DFT results

compound  space group  case  functional  remark  result  measured
half-Heusler TiNiGe  F-43m  -  LDA  -  frequency of the lowest Γ-point optical mode (negative values denote imaginary frequencies) 253.6 1/cm  -
LaAgPb5  P4/mmm  -  PET-OMAD-S (machine-learned potential)  -  frequency of the lowest Γ-point optical mode (negative values denote imaginary frequencies) 33.48 1/cm  -
Ni3Pb2O2  R-3m  -  PET-OMAD-S (machine-learned potential)  -  frequency of the lowest Γ-point optical mode (negative values denote imaginary frequencies) 62.85 1/cm  -
B3N2P  P63/mmc  -  GFN1-xTB (tight binding)  doubtful: it relaxed to a cell whose proportions differ from the given one's by over 8%  frequency of the lowest Γ-point optical mode (negative values denote imaginary frequencies) -624.8 1/cm  -
wurtzite zinc telluride  P63mc  (0001) biaxial strain, ε = -3.6%  PBEsol  -  frequency of the lowest Γ-point optical mode (negative values denote imaginary frequencies) 34.55 1/cm; κl,avg (300 K) 15.41 W m⁻¹ K⁻¹; κL perpendicular to c at 300 K 15.10 W m⁻¹ K⁻¹; average κL at 300 K (isotopically pure) 16.16 W m⁻¹ K⁻¹  unstrained ZnTe (F-43m): thermal conductivity 18 W/(m K) (300 K)
Ga2AlNAs2  I-4m2  -  PBEsol  -  frequency of the lowest Γ-point optical mode (negative values denote imaginary frequencies) 71.09 1/cm  -
Si2GeSn  Pmm2  (001) biaxial strain, ε = +0.75%  rev-vdW-DF2  -  frequency of the lowest Γ-point optical mode (negative values denote imaginary frequencies) 75.42 1/cm  -
BaPbSn2O6  Amm2  -  PBE  -  frequency of the lowest Γ-point optical mode (negative values denote imaginary frequencies) -34.65 1/cm; ε∞ (isotropic average) 5.456; polarization-averaged long-wavelength refractive index 2.336  -
hcp yttrium  -  +1.5% biaxial strain parallel to (0001), zero out-of-plane strain  r2SCAN  -  frequency of the lowest Γ-point optical mode (negative values denote imaginary frequencies) 87.47 1/cm; phonon-induced electrical resistivity parallel to the basal plane at 300 K 84.68 μΩ·cm; 300 K lattice-scattering resistivity along c 33.76 μΩ·cm; EPC constant λ 0.637; electronic MFP λe (T = 300 K) 2.175 nm  unstrained Y (P63/mmc): resistivity 72.5 μΩ cm (in the basal plane, 295 K, handbook value); unstrained Y (hexagonal, P63/mmc): resistivity 34.6 μΩ cm (single crystal, along c, 298 K); unstrained Y (α, P63/mmc): electron–phonon coupling constant 0.3
TaAl  P4/mmm  -  LDA  -  frequency of the lowest Γ-point optical mode (negative values denote imaginary frequencies) 218.4 1/cm  -
rock-salt hafnium carbide  Fm-3m  ε_[001] = -3%, uniaxial  PBEsol  -  frequency of the lowest Γ-point optical mode (negative values denote imaginary frequencies) 426.7 1/cm; phonon-induced electrical resistivity parallel to the basal plane at 300 K 12.75 μΩ·cm; 300 K lattice-scattering resistivity along c 11.17 μΩ·cm; EPC constant λ 0.169; electronic MFP λe (T = 300 K) 26.55 nm  unstrained HfC (cubic (A1), Fm-3m): resistivity 37 μΩ cm
L12 ScPt3  -  uniaxial ε_[001] = +4.5%, ε⊥ = 0  PBEsol  -  frequency of the lowest Γ-point optical mode (negative values denote imaginary frequencies) 105.3 1/cm; phonon-induced electrical resistivity parallel to the basal plane at 300 K 19.54 μΩ·cm; 300 K lattice-scattering resistivity along c 19.87 μΩ·cm; EPC constant λ 0.348; electronic MFP λe (T = 300 K) 7.301 nm  -
CoPtGeSi  P21  -  PET-OMat-S (machine-learned potential)  -  frequency of the lowest Γ-point optical mode (negative values denote imaginary frequencies) 79.55 1/cm  -
NaNCO  R3m  (0001) biaxial strain, ε = +0.5%  PBEsol  -  frequency of the lowest Γ-point optical mode (negative values denote imaginary frequencies) 114.6 1/cm  -
AlCoCu2  P4mm  -  MACE-MPA-0 (machine-learned potential)  -  frequency of the lowest Γ-point optical mode (negative values denote imaginary frequencies) 160.1 1/cm  -
NbMo3  Cmmm  -  PBEsol  -  frequency of the lowest Γ-point optical mode (negative values denote imaginary frequencies) 108.7 1/cm; EPC constant λ 0.287; electronic MFP λe (T = 300 K) 16.46 nm  -
Sn6Ge3Si  R3m  -  MACE-MPA-0 (machine-learned potential)  -  frequency of the lowest Γ-point optical mode (negative values denote imaginary frequencies) 24.39 1/cm  -
MoVC  P3m1  -  PBEsol  -  frequency of the lowest Γ-point optical mode (negative values denote imaginary frequencies) 230.7 1/cm; phonon-induced electrical resistivity parallel to the basal plane at 300 K 12.23 μΩ·cm; 300 K lattice-scattering resistivity along c 9.170 μΩ·cm; EPC constant λ 0.292; electronic MFP λe (T = 300 K) 9.028 nm  -
cubic lutetium dihydride  -  -  AM05  -  frequency of the lowest Γ-point optical mode (negative values denote imaginary frequencies) 998.3 1/cm  -
Al2AsSb  P-4m2  +2% biaxial strain in the (001) plane  rSCAN  -  frequency of the lowest Γ-point optical mode (negative values denote imaginary frequencies) 89.10 1/cm  -
TiVC2  P4/mmm  -  MACE-MPA-0 (machine-learned potential)  -  frequency of the lowest Γ-point optical mode (negative values denote imaginary frequencies) 241.3 1/cm  -
TiSiN  I41md  -  PET-OMat-S (machine-learned potential)  -  frequency of the lowest Γ-point optical mode (negative values denote imaginary frequencies) -250.9 1/cm  -
rutile magnesium fluoride  -  ε_[001] = -1%, uniaxial  PBEsol  -  frequency of the lowest Γ-point optical mode (negative values denote imaginary frequencies) 79.14 1/cm; κl,avg (300 K) 20.48 W m⁻¹ K⁻¹; κL perpendicular to c at 300 K 16.75 W m⁻¹ K⁻¹; lattice thermal conductivity κL along c at 300 K 27.94 W m⁻¹ K⁻¹; average κL at 300 K (isotopically pure) 20.76 W m⁻¹ K⁻¹  unstrained MgF2 (P42/mnm): thermal conductivity 14.7 W/(m K) (ceramic, 300 K, hot pressed), thermal conductivity 21 W/(m K) (single crystal, in the basal plane), thermal conductivity 30 W/(m K) (single crystal, along c)
zinc-blende ZnO  -  (111) biaxial strain, ε = +1.5%  PBEsol  -  frequency of the lowest Γ-point optical mode (negative values denote imaginary frequencies) 369.8 1/cm; κl,avg (300 K) 52.53 W m⁻¹ K⁻¹; κL perpendicular to c at 300 K 54.20 W m⁻¹ K⁻¹; lattice thermal conductivity κL along c at 300 K 49.18 W m⁻¹ K⁻¹; average κL at 300 K (isotopically pure) 58.19 W m⁻¹ K⁻¹  unstrained ZnO (P63mc): thermal conductivity 54 W/(m K) (single crystal, along c, 300 K); unstrained ZnO (wurtzite, P63mc): thermal conductivity 0.54 W/(cm K) (300 K), thermal conductivity 60 W/(m K) (in the basal plane)